Simulation summary

InGa5B2N8 [R3m] was studied in r2SCAN+SOC, where its ΔHf equals -0.40 eV atom⁻¹.
Within DFT-PBEsol, nickelous oxide (NiO) [P4₂/mmc] is found to have a volume per atom of 9.6 Å^3/atom. Experiment gives NiO (Fm-3m) a volume of 9.08 Å³/atom (diffraction).
Within r2SCAN+U+rVV10, KFe2PdBr8 [Cm] is found to have an average electron effective mass of 3.10 m0.
Within hybrid DFT (HSE06), In vacancy in Sr2InTaO6 [I4/m] (remark: The perfect crystal gains by a distortion that a defect or a carrier set off in another calculation, so it is probably unstable at 0 K, and these numbers are for the undistorted form) is found to have an Ec − ε(+/3+) of 4.62 eV, an ε(3−/+) − Ev of 1.56 eV and an Ec − ε(3−/+) of 4.33 eV.
Within optB88-vdW, Rb4PdPtH4 [Cmmm] is found to have a computed energy gap of 1.01 eV.
GeO₂₄P₆Ti₄ [R3] was studied in r2SCAN+U, where its mean Bader charge on titanium atoms equals 2.51 e, its mean Bader charge on germanium atoms equals 1.46 e, its mean Bader charge on phosphorus atoms equals 3.91 e and its mean Bader charge on oxygen atoms equals -1.46 e.
Within r2SCAN+rVV10, GST-124 (GeSb₂Te₄) [R3m] is found to have a frequency of the lowest Γ-point optical mode (negative values denote imaginary frequencies) of 35.06 cm⁻¹.
CuAg2Au9 [P4/mmm] was studied in DFT (r2SCAN), where its σ_abs/V for a small spherical nanoparticle in water at λ = 400–700 nm equals 33 μm²/μm³ and its σ_abs/V for a small spherical nanoparticle in water at λ = 700–1350 nm equals 0.77 μm²/μm³.
Al₄Ga₃InLa₂ [Amm2] (-1.6% [001] uniaxial strain) was studied in DFT (r2SCAN) (remark: without LO-TO splitting), where its highest Γ-point phonon frequency equals 290 cm⁻¹.
Within DFT-PBEsol, AgMg₄Zr [P4/mmm] is found to have a basal-plane ρλ of 11.09 10⁻¹⁶ Ω m², a ρλ figure of merit for c-axis transport of 39.95 10⁻¹⁶ Ω m², a Poisson's ratio from the Hill-averaged bulk and shear moduli of 0.246, a polycrystalline longitudinal elastic wave velocity vl of 5.034 km s⁻¹, an isotropic aggregate VS of 2.921 km s⁻¹ and an elastic Debye temperature θD of 353.4 K.
AsMnSe₄ [C2/m] (300 K) was studied in r2SCAN+rVV10 (remark: metallic, and in good metals electrons carry most of the heat; the lattice part leaves out scattering by electrons, so may be too high), where its lattice thermal conductivity equals 9.6 W/(m K), its lattice thermal conductivity κ_pure of isotopically pure material equals 9.8 W/(m K), its κph with boundary scattering for 100 nm grains equals 6.2 W/(m K), its phonon thermal diffusivity Dph equals 5.4 mm²/s, its isochoric heat capacity per unit volume equals 1.77 MJ/(m³ K) and its heat-capacity-weighted anharmonic phonon linewidth as a percentage of frequency equals 0.89.
bismuth iron oxide (BiFeO₃) [P4mm] was studied in r2SCAN with spin–orbit coupling, where its magnetocrystalline anisotropy energy per unit volume equals -1.93 MJ/m³ and its anisotropy energy E_ani equals -0.80 meV per magnetic atom.
Cu₃HfO₅ [C2/m] was studied in DFT (r2SCAN), where its crystallographic density Dx equals 7.53 g/cm3, its energy relative to the most stable decomposition products equals 213 meV per atom, its cohesion energy equals 5.15 eV atom⁻¹ and its DOS at EF equals 0.05 per eV per atom.
CaNi₃Se₄ [P2₁/c] was studied in DFT (r2SCAN), where its crystallographic density Dx equals 5.86 g/cm3, its energy relative to the most stable decomposition products equals 93 meV per atom, its cohesion energy equals 4.02 eV atom⁻¹ and its DOS at EF equals 0.48 per eV per atom.
A F–vacancy defect pair (FO–VSn) in rutile tin(IV) oxide [P4₂/mnm] was studied in hybrid DFT (HSE06) (remark: F_O–v_Sn can rearrange into a lower defect), where its metastable ε(2−/−) − Ev equals 1.71 eV and its metastable Ec − ε(2−/−) equals 1.13 eV.
Within r2SCAN with spin–orbit coupling, Cu2InGaSe4 [I-42m] is found to have a SOC-corrected r2SCAN band gap of 0.08 eV.
Within hybrid DFT (HSE06), Ba₂S₆Tl₃U [C2/m] is found to have a computed energy gap of 2.35 eV.
MoCu6Zn [P4/mmm] was studied in MACE-MPA-0 (machine-learned potential), where its frequency of the lowest Γ-point optical mode (negative values denote imaginary frequencies) equals 111.9 cm⁻¹.
Al₄Se₅Te [C2] was studied in evGW0@PBEsol, where its computed direct band gap equals 1.905 eV and its median optical excitation energy equals 5.495 eV.
Within r2SCAN+U+rVV10, RbVBrCl4 [C2/m] is found to have a valence-band effective DOS at 300 K of 5.3e+20 cm^-3, a spacing between the uppermost valence band and the next one of like spin of 0.01 eV and an energy separation between the spin-up and spin-down valence-band maxima of 0.40 eV.
A neutral He interstitial in KAgRuF6 [P312] (27-atom cell) was studied in mBEEF (remark: doubtful: the cells may differ in a second way, such as a distortion that only some of them made, so their differences needn't come from the stated change), where its maximum local spin moment equals 1.621 μB.
O₁₁Zr₆ [Pmm2] was studied in DFT (r2SCAN), where its wavenumber of the most intense infrared band equals 350 cm⁻¹, its intensity of the strongest IR band equals 5200 km/mol, its summed IR intensity ΣI_IR equals 23510 km/mol and its ωLO,max equals 709 cm⁻¹.
Y5Ru2 [C2/c] was studied in DFT (r2SCAN), where its C44 equals 37.0 GPa, its C55 equals 34.8 GPa, its C66 equals 19.6 GPa, its C15 equals 0.9 GPa, its C25 equals -4.8 GPa and its C35 equals -0.7 GPa.
Au₂O₆Ru [P4₂/nnm] was studied in DFT (r2SCAN), where its net magnetization equals 0.00 Bohr magnetons per atom.
NbO₆SnTa [Cm] (biaxially strained by +1% in the (001) plane) was studied in DFT (LDA), where its strain energy per atom equals 1.941 meV per atom and its mean in-plane stress σ∥ (positive = tensile) equals 2.240 GPa.
CdO₂Zn [Pmn2₁] was studied in DFT (r2SCAN), where its E_above_hull equals 66 meV per atom, its cohesion energy equals 3.44 eV atom⁻¹ and its crystallographic density Dx equals 6.31 g/cm3.
LiO₆ScTi₂ [R3] was studied in hybrid DFT (HSE06), where its computed Eg (direct) equals 5.28 eV.
CaGa₂O₆Sn [R3̄] was studied in hybrid DFT (HSE06), where its computed energy gap equals 4.97 eV.
Cu(H2PO2)2 [Pbca] was studied in hybrid DFT (HSE06), where its magnitude of the largest Cu magnetic moment within atomic spheres equals 0.79 μB.
Within r2SCAN+U, Ca₂ClCrO₄ [Pbcm] is found to have a magnitude of e²qQ/h at the Cl site of 7.94 MHz and a highest nuclear quadrupole resonance frequency of chlorine of 4.07 MHz.
Within r2SCAN shifted to the HSE06 gap, zinc bichromate (ZnCr₂O₇) [P2₁] is found to have a long-wavelength refractive index of 1.99, a clamped-ion dielectric permittivity ε(∞) of 3.96, a n at 589 nm of 2.08, an optical birefringence (λ → ∞) of 0.053, a birefringence Δn at 589 nm of 0.046 and an Abbe number (νd) of 14.
Within hybrid DFT (HSE06), B₂Co₂MnNi [Fmm2] is found to have a frequency of the lowest Γ-point optical mode (negative values denote imaginary frequencies) of -283.2 cm⁻¹.